Computed values

La₆LuScO₂ (Fm3̄m), +0.5% (001) biaxial strain by PBEsol => mean atomic volume 26 Å3/atom
Na₃VS₄ (P4̄2₁c) by r²SCAN => mean atomic volume 22 Å3/atom; vs experiment: volume 22.65 Å³/atom (293 K, diffraction)
La₄MgTe₇ (Cm) by r2SCAN+rVV10 => C11 68.0 GPa, C12 33.1 GPa, C13 33.7 GPa, C22 84.4 GPa, C23 28.0 GPa, C33 67.0 GPa
delta′-LiAl₃ by r2SCAN+D4 => isotropic shear modulus 51.6 GPa, E_iso 125 GPa, isotropic Poisson ratio ν 0.210, elastic stiffness coefficient c11 150 GPa, elastic stiffness coefficient c12 32.8 GPa, elastic stiffness coefficient c13 32.8 GPa
SiC₁.₀₄₁ glass (density 2.469 g/cm³) by r2SCAN+rVV10 (remark: a learned potential made the glass; the glass is under strong stress) => harmonic specific heat at 500 K 1.03 J/g·K, harmonic specific heat at 600 K 1.09 J/g·K
ZnTiF₆ (Fm3̄m), under 12 GPa by G0W0+BSE => Eb (lowest direct exciton) 2.163 eV, lowest optically allowed excitonic transition energy 6.628 eV, n(589 nm) with excitonic effects 1.537
TiS₃ (P2₁/m) by r2SCAN with spin–orbit coupling (remark: The undoped crystal's own electrons and holes change the coefficient by 10 μV/K or more up to 10¹⁹ per cm³ at 600 K and up to 10¹⁹ at 900 K, and the second set's often at heavier doping and lower temperature too. Those values hang on the gap, and on giving electrons and holes the same relaxation time. r2SCAN usually makes a gap too narrow. HSE06 gives these bands a gap of 1.08 eV) => S (undoped, highest-σ direction, 300 K) 644 μV/K, S (undoped, highest-σ direction, 600 K) -177 μV/K, S (undoped, highest-σ direction, 900 K) -82 μV/K, intrinsic Seebeck coefficient along the second most conductive axis at room temperature -377 μV/K, intrinsic Seebeck coefficient along the second most conductive axis at 600 K 364 μV/K, intrinsic Seebeck coefficient along the second most conductive axis at 900 K 264 μV/K
SiClF3 (P21), (011) surface by r2SCAN+rVV10 => surface energy σ 0.1 J/m2